DFT results

| Compound | Symmetry | Case | Method | Remark | Result | lab value |
|---|---|---|---|---|---|---|
| Ir7Cd | No. 225 | - | r²SCAN | doubtful | electronic density of states near the Fermi level (within about 0.2 eV) 0.722 states/eV per atom | - |
| D022 niobium trialuminide(1 1 2) | - | - | r2SCAN+rVV10 | - | γ_surf 2.0 J m-2 | - |
| ZrSnO4 | No. 12 | - | optPBE-vdW | - | cell volume per atom 15 Å³/atom | - |
| Ce6ZnSi2S14 | P3 | - | r²SCAN | - | number of 3p electrons per sulfur atom in filled states 4.7; VBM-referenced center of mass of the occupied S 3p partial DOS -3.29 eV | - |
| Sn2GeSi | R3m | -1.5% biaxial strain in the (0001) plane | PBEsol | - | strain energy Es 5.656 meV atom⁻¹; mean biaxial stress (tension positive) -2.079 GPa | - |
| Y2NBi | No. 129 | biaxial ε∥ = +1%, (110) plane | r²SCAN | - | min. optical phonon freq. at Γ (imag. as negative) 49.41 cm⁻¹ | - |
| YNi3Ga2 | No. 191 | - | r²SCAN | without LO-TO splitting | maximum zone-center phonon frequency (no LO-TO splitting) 291 cm⁻¹ | - |
| Ta2AlC MAX phase | P63/mmc | - | PBEsol, Reuss's bound at 300 K, on the crystal relaxed again in that | - | compression modulus 198 GPa | bulk modulus 251 GPa (by compression in a diamond-anvil cell) |
| BaPtAgIn | R3m | - | r²SCAN | - | formation enthalpy -0.6 eV/atom | - |
| SrPd3P | No. 12 | P_i (q = 0), 30 atoms per supercell, pure elements as reference | HSE06 | doubtful: it includes the strain energy of another functional's geometry | E_form 0.8 eV | - |
| CaPd6Sb4 | No. 187 | - | r²SCAN | - | cell volume per atom 20 Å³/atom | - |
| Ag2CdCl4 | No. 121 | - | r2SCAN+rVV10 | - | modulus of the chlorine nuclear quadrupole coupling e²Qq/h 15.1 MHz; highest Cl NQR frequency 7.87 MHz | - |
| Sr5Ir2Ga5 | C2/m | - | r²SCAN | - | plasma energy 2.78 eV; root-mean-square Fermi velocity 3.38 ×10⁵ m/s; product of resistivity and mean free path 24.7 ×10⁻¹⁶ Ω m²; lowest Drude plasma frequency 1.75 eV; maximum Drude plasma frequency 3.82 eV; ρ0λ along the best axis 15.5 ×10⁻¹⁶ Ω m² | - |
| BaAg2Al6 | No. 123 | - | r²SCAN | - | wavelength of the reflectance dip 660 nm; reflectivity at the dip wavelength 72 % | - |
| SrNiCoF6 | No. 163 | - | r2SCAN+U | - | energy above the ground-state hull 21 meV atom⁻¹; density 4.17 g/cm^3 | - |
| AgPd(IO3)3 | No. 2 | single point on the r2SCAN geometry | G₀W₀@HSE06 | - | calculated direct gap Eg^dir 4.27 eV | - |
| Ba8S7O | No. 164 | - | HSE06 | - | calculated energy gap 2.8 eV | - |
| rhombohedral yttrium oxyfluoride | No. 166 | V_O | DD-RSH-CAM | further charges may be stable | E(1-/2-) - E_VBM 7.64 eV; E_CBM - E(1-/2-) 0.90 eV | - |
| Si2Se3S | No. 8 | holes | HSE06+SOC | - | S at carrier concentration 1e+18 cm⁻³ and T = 300 K 616 uV/K; S at carrier concentration 1e+19 cm⁻³ and T = 300 K 418 uV/K; S at carrier concentration 1e+20 cm⁻³ and T = 300 K 229 uV/K; S at carrier concentration 1e+21 cm⁻³ and T = 300 K 72 uV/K | - |
| defect chalcopyrite mercury thiogallate | - | - | r²SCAN | - | no 2.483; n (E ∥ c) 2.419 | refractive index 2.589 (at 632.8 nm, in the basal plane, 298 K), refractive index 2.337 (at 10400 nm, along c, 298 K) |
| Pm-3m TiTc(111) on Pmn21 Ag3PS4(010) | - | - | r2SCAN+rVV10 | - | shortest distance across the interface 2.33 angstrom; interfacial dipole shift -1.65 eV | - |
| VNiRhGa | No. 119 | - | r²SCAN | - | cell volume per atom 13 Å³/atom | - |
| HfZrO4 (HZO) | No. 115 | - | PBEsol | - | min. optical phonon freq. at Γ (imag. as negative) 98.33 cm⁻¹; average electronic part of the relative permittivity 5.365; directionally averaged long-wavelength refractive index 2.316; extraordinary minus ordinary refractive index -0.115 | - |
| Pd2AgSn | No. 123 | - | vdW-DF3-opt2 | - | formation enthalpy -0.3 eV/atom | - |
| Sc2Pt2InGa3 | Cm | - | r²SCAN | - | NN Pt–Ga separation 2.56 angstrom; NN Pt–In separation 2.70 angstrom; NN Sc–Pt separation 2.78 angstrom | - |
| WPt3Cu2(1 0 1) | No. 123 | 10.7 Å thick film | LDA | doubtful: it includes the strain energy of another functional's geometry | γ_surf 2.9 J m-2 | - |
| zinc-blende SiGe | F-43m | B on Ge's site next to P on Ge's site, an ordered alloy | HSE06 | - | pairing energy (B_Ge (q = -1) + P_Ge (q = +1) → (B_Ge–P_Ge) (q = 0), energy released on pairing) 0.27 eV | - |
| La3GeN | No. 63 | - | r2SCAN+rVV10 | - | density 6.21 g/cm^3; decomposition energy ΔEd (compound minus competing phases) 75 meV atom⁻¹; cohesive energy Ec 5.34 eV/atom; N(EF) 0.34 per eV per atom | - |
| LiIrSe2 | No. 166 | +3% (11-20) biaxial strain, out-of-plane dimension fixed | PBEsol | without LO-TO splitting | maximum zone-center phonon frequency (no LO-TO splitting) 208 cm⁻¹ | - |
| LaIrSn2 | Cmcm | - | r²SCAN | - | volume-normalized absorption cross section of a small nanosphere in water (400–700 nm) 15 μm²/μm³; volume-normalized absorption cross section of a small nanosphere in water (700–1350 nm) 5.4 μm²/μm³ | - |
| HfTiO4 (hafnium titanate) | No. 2 | holes | HSE06+SOC | - | S at carrier concentration 1e+18 cm⁻³ and T = 900 K 852 uV/K; S at carrier concentration 1e+19 cm⁻³ and T = 900 K 653 uV/K; S at carrier concentration 1e+20 cm⁻³ and T = 900 K 456 uV/K; S at carrier concentration 1e+21 cm⁻³ and T = 900 K 264 uV/K | - |
| TiAsTe | No. 71 | electrons as charge carriers | HSE06+SOC | - | S at carrier concentration 1e+18 cm⁻³ and T = 900 K 4 uV/K; S at carrier concentration 1e+19 cm⁻³ and T = 900 K 3 uV/K; S at carrier concentration 1e+20 cm⁻³ and T = 900 K -8 uV/K; S at carrier concentration 1e+21 cm⁻³ and T = 900 K -77 uV/K | - |